DFT results

MS-B86bl run on tetragonal Pd₃FeCu₂ (P4/mmm, no. 123) finished: electronic density of states near the Fermi level (within about 0.2 eV) = 0.412 states/eV per atom, spin polarisation near the Fermi level = -46.93 %, maximum site-projected spin moment = 3.342 μ_B
r²SCAN run on rhombohedral CdGePAs (R3m, no. 160) finished: electronic density of states near the Fermi level (within about 0.2 eV) = 0.152 states/eV per atom, Fermi velocity averaged over the Fermi surface = 3.557 10⁵ m/s
LDA run on orthorhombic TiNbCo₅Al (Pmm2, no. 25) finished: electronic density of states near the Fermi level (within about 0.2 eV) = 0.782 states/eV per atom
r²SCAN run on hexagonal HfRhAs (P6̄2m, no. 189), (101̄0) surface, t_film = 17.2 Å finished: electronic density of states near the Fermi level (within about 0.2 eV) = 0.475 states/eV per atom
rMS-RPBEl run on monoclinic Pd₃Se₄ (C2/m, no. 12), (001) surface, t_film = 11.1 Å finished: electronic density of states near the Fermi level (within about 0.2 eV) = 0.544 states/eV per atom
vdW-DF-C09 run on tetragonal Co₄Ni (I4/m, no. 87), (110) surface, t_film = 3.9 Å finished: electronic density of states near the Fermi level (within about 0.2 eV) = 1.288 states/eV per atom, spin polarisation near the Fermi level = -74.49 %, maximum site-projected spin moment = 1.942 μ_B
HSE06 run on tetragonal Hf₂MnIr₂NiAl₂ (P4̄m2, no. 115) finished: electronic density of states near the Fermi level (within about 0.2 eV) = 0.257 states/eV per atom
r²SCAN run on AuInSn2 (P4/mmm) (remark: doubtful) finished: electronic density of states near the Fermi level (within about 0.2 eV) = 0.427 states/eV per atom, Fermi velocity averaged over the Fermi surface = 8.483 10⁵ m/s
HSE06 run on orthorhombic NiBi (Cmcm, no. 63), (100) surface, t_film = 5.5 Å (remark: doubtful) finished: electronic density of states near the Fermi level (within about 0.2 eV) = 0.303 states/eV per atom
PBEsol run on ZrAgGe2 (P4/nmm), on the lattice of ZrCuGe2 (remark: doubtful) finished: electronic density of states near the Fermi level (within about 0.2 eV) = 0.388 states/eV per atom
HISS run on half-Heusler MgPdSb (F4̄3m, no. 216), (110) surface, t_film = 19.9 Å finished: electronic density of states near the Fermi level (within about 0.2 eV) = 0.330 states/eV per atom
HSE06 run on orthorhombic Pb₄Ge₃Sn (Cmm2, no. 35) finished: electronic density of states near the Fermi level (within about 0.2 eV) = 0.189 states/eV per atom
LDA run on CrPt3 (Pmmn) (remark: not the ground state) finished: electronic density of states near the Fermi level (within about 0.2 eV) = 1.351 states/eV per atom, spin polarisation near the Fermi level = 51.74 %, maximum site-projected spin moment = 1.753 μ_B; vs expt.: CrPt3 (Pm-3m): ordered moment 2.88 μB (for Cr, polarized neutron diffraction)
rSCAN run on trigonal TaNbC₂ (P3̄m1, no. 164), 12 GPa (remark: doubtful) finished: electronic density of states near the Fermi level (within about 0.2 eV) = 0.445 states/eV per atom
PBEsol run on cubic RhNiCu₂ (Fm3̄m, no. 225), fixed RhNiZn₂ cell finished: electronic density of states near the Fermi level (within about 0.2 eV) = 1.431 states/eV per atom, Fermi velocity averaged over the Fermi surface = 1.771 10⁵ m/s, spin polarisation near the Fermi level = -67.29 %, maximum site-projected spin moment = 0.624 μ_B, free-carrier plasma energy averaged over all directions = 4.614 eV, bulk resistivity × MFP, directional mean = 7.692 10⁻¹⁶ Ω m²
PBEsol run on WC-type RuB finished: electronic density of states near the Fermi level (within about 0.2 eV) = 0.269 states/eV per atom, Fermi velocity averaged over the Fermi surface = 6.717 10⁵ m/s
PBEsol run on cubic YCu₄Al (F4̄3m, no. 216) finished: electronic density of states near the Fermi level (within about 0.2 eV) = 0.145 states/eV per atom, arithmetic mean of the Voigt and Reuss shear moduli = 51.50 GPa, isotropic Young's modulus in the Voigt–Reuss–Hill (VRH) scheme = 135.7 GPa, elastic constant C11 = 173.6 GPa, elastic constant C12 = 99.13 GPa, elastic constant C44 = 64.01 GPa
rMS-RPBEl run on Mn2FeGe (P4/mmm) finished: electronic density of states near the Fermi level (within about 0.2 eV) = 0.427 states/eV per atom, Fermi velocity averaged over the Fermi surface = 2.695 10⁵ m/s, spin polarisation near the Fermi level = -39.64 %, maximum site-projected spin moment = 2.230 μ_B
r²SCAN+rVV10 run on Co₂AsTe₂, sheet, parallel bilayer, Te-on-Co stacking finished: electronic density of states near the Fermi level (within about 0.2 eV) = 0.457 states/eV per atom, interlayer binding energy of the bilayer = 0.378 J m⁻²
PBEsol run on orthorhombic Hf₂PtNi (Amm2, no. 38) finished: electronic density of states near the Fermi level (within about 0.2 eV) = 0.596 states/eV per atom, Fermi velocity averaged over the Fermi surface = 3.585 10⁵ m/s, arithmetic mean of the Voigt and Reuss shear moduli = 51.11 GPa, isotropic Young's modulus in the Voigt–Reuss–Hill (VRH) scheme = 140.0 GPa, free-carrier plasma energy averaged over all directions = 3.923 eV, bulk resistivity × MFP, directional mean = 14.59 10⁻¹⁶ Ω m²
LDA run on Ti2Si (Immm), on the lattice of Ti2Ga finished: electronic density of states near the Fermi level (within about 0.2 eV) = 0.806 states/eV per atom, Fermi velocity averaged over the Fermi surface = 3.096 10⁵ m/s
r²SCAN-L run on hexagonal W₄TiC₅ (P6̄m2, no. 187) finished: electronic density of states near the Fermi level (within about 0.2 eV) = 0.311 states/eV per atom, spin polarisation near the Fermi level = 29.84 %, maximum site-projected spin moment = 0.435 μ_B
optB86b-vdW run on tetragonal TiNi₂Ga (P4/mmm, no. 123), biaxial ε∥ = -1.6%, (001) plane finished: electronic density of states near the Fermi level (within about 0.2 eV) = 0.834 states/eV per atom, Fermi velocity averaged over the Fermi surface = 2.970 10⁵ m/s
r²SCAN+SOC run on hexagonal Ta₂PdAl₃ (P6₃/mmc, no. 194), (101̄0) surface, t_film = 4.5 Å finished: electronic density of states near the Fermi level (within about 0.2 eV) = 0.865 states/eV per atom
rev-vdW-DF2 run on Sc3VIr4 (R-3m) finished: electronic density of states near the Fermi level (within about 0.2 eV) = 1.001 states/eV per atom, spin polarisation near the Fermi level = 59.12 %, maximum site-projected spin moment = 1.313 μ_B
BEEF-vdW run on monoclinic Ag₄Zn₂Ga₅ (C2/m, no. 12), (001) surface, t_film = 6.3 Å (remark: doubtful) finished: electronic density of states near the Fermi level (within about 0.2 eV) = 0.387 states/eV per atom
LDA run on rhombohedral ZnNbF₆ (R3̄, no. 148) finished: electronic density of states near the Fermi level (within about 0.2 eV) = 1.551 states/eV per atom
r²SCAN run on tetragonal In₅AgCu (I4mm, no. 107) finished: electronic density of states near the Fermi level (within about 0.2 eV) = 0.404 states/eV per atom
HSEsol+SOC run on SrCu2Sn2 (C2/m) finished: electronic density of states near the Fermi level (within about 0.2 eV) = 0.303 states/eV per atom
HSE06 run on orthorhombic NiGe finished: electronic density of states near the Fermi level (within about 0.2 eV) = 0.188 states/eV per atom
TASK run on Sn2GeSi (Fmm2) finished: electronic density of states near the Fermi level (within about 0.2 eV) = 0.019 states/eV per atom
HISS run on FePt2Pd (Pmmm) finished: electronic density of states near the Fermi level (within about 0.2 eV) = 0.306 states/eV per atom, spin polarisation near the Fermi level = -23.92 %, maximum site-projected spin moment = 3.783 μ_B